MVS gives Sr2HfSe4 (I4/mmm) (on the lattice of Ba2HfSe4) a theoretical minimum direct band gap of 1.366 eV. r2SCAN0 gives Cu2ZnSnS4 (I-42m) (+3% uniaxial strain along [100], other dimensions held) a theoretical minimum direct band gap of 1.891 eV. mBJ gives SnSi2Ge2 (Cm) (at 1 GPa) a theoretical minimum direct band gap of 0.963 eV. DFT-HSE06 predicts that ordered Sr0.75Ba0.25S (Cmmm) has a theoretical minimum direct band gap of 3.316 eV. mBJ predicts that ordered Mg0.2Zn0.8S0.2Se0.8 (R3m) (+1.5% biaxial strain in the (10-10) plane) has a theoretical minimum direct band gap of 2.771 eV. DFT-r2SCAN predicts that CsNa2P (R3m) (on the lattice of CsNa2As) has a theoretical minimum direct band gap of 0.406 eV. DFT-HSE06 predicts that Na8Mo2N4SO3 (P1) (at 2.5 GPa) has a theoretical minimum direct band gap of 3.642 eV. DFT-HSE06 predicts that Li2PbI4 (Imma) has a theoretical minimum direct band gap of 1.793 eV and a reciprocal of the direction-averaged inverse hole effective mass of 0.151 mₑ. HISS gives C6H6N4O2 (P-1) (+2% biaxial strain in the (100) plane) a theoretical minimum direct band gap of 4.701 eV. rev-vdW-DF2 gives SrZrSi2O7 (C2) (+2% biaxial strain in the (001) plane, other dimensions held) a theoretical minimum direct band gap of 4.518 eV. HSE06+D3(BJ) gives BiSe2 (C2/m) (+1.5% biaxial strain in the (001) plane, other dimensions held) a theoretical minimum direct band gap of 1.299 eV. DFT-HSE06 gives α-lead dioxide (Pbcn) a theoretical minimum direct band gap of 0.353 eV. DD-PBE0 predicts that Ga3AlPAs3 (Amm2) has a theoretical minimum direct band gap of 1.472 eV. DD-RSH-CAM gives ordered In0.5Al0.5P (P3m1) (+3% biaxial strain in the (0001) plane) a theoretical minimum direct band gap of 2.030 eV. In the lab, In0.5Al0.5P (zincblende random alloy, F-43m) shows a smallest direct gap of 2.6 eV (film, low-temperature optical absorption). HSEsol predicts that C8H2F4O4 (C2/m) has a theoretical minimum direct band gap of 5.199 eV. optB86b-vdW+U predicts that NiO2 (P63mc) has a theoretical minimum direct band gap of 1.451 eV. PBEsol+D3(BJ) gives tetragonal SiS2 (I-42d) a theoretical minimum direct band gap of 3.241 eV. DFT-HSE06 gives ordered AgAl0.25Ga0.75Te2 (P1) a theoretical minimum direct band gap of 1.395 eV. rVV10 predicts that C6Br4O6Ru2 (C2/m) (+2.4% shear strain between [100] and [010]) has a theoretical minimum direct band gap of 2.075 eV. DFT-r2SCAN gives SrPbSn2O6 (R3) (+1.6% uniaxial strain along [0001], other dimensions held) a theoretical minimum direct band gap of 3.212 eV. DFT (LDA) gives Ga2Al2N3P (Cmm2) a theoretical minimum direct band gap of 0.244 eV. r2SCAN0 gives CsGeSbBr6 (P312) (on the lattice of CsSnSbBr6) a theoretical minimum direct band gap of 4.137 eV. PBE0@PBE gives lead zinc tungstate (Fm-3m) a theoretical minimum direct band gap of 5.197 eV. HSE12s predicts that Al3BP4 (Pmm2) has a theoretical minimum direct band gap of 1.672 eV. DFT-HSE06 gives Li2CaI4 (C2/m) a theoretical minimum direct band gap of 5.232 eV. DFT-r2SCAN gives the (110) surface of MgAgCl3 (P21/m) (13.1 Å film) a theoretical minimum direct band gap of 3.245 eV. M05-2X gives CuBSSe (Cc) (at 16 GPa) a theoretical minimum direct band gap of 4.464 eV. DFT-r2SCAN gives YSc2AlN4 (C2/m) (+2% biaxial strain in the (010) plane) a theoretical minimum direct band gap of 1.629 eV. vdW-DF-cx gives Hf2SnS4Se2 (P3m1) a theoretical minimum direct band gap of 1.401 eV. WC predicts that Gd2S3-type scandium oxide has a theoretical minimum direct band gap of 2.305 eV. When Sc2O3 (cubic, Ia-3) is measured, the band gap is 6.0 eV. Hartree-Fock predicts that Ag5H4F (R-3m) has a theoretical minimum direct band gap of 6.689 eV. BLYP+D3 gives C4H5N3O2 (P1) (at 6 GPa) a theoretical minimum direct band gap of 1.956 eV.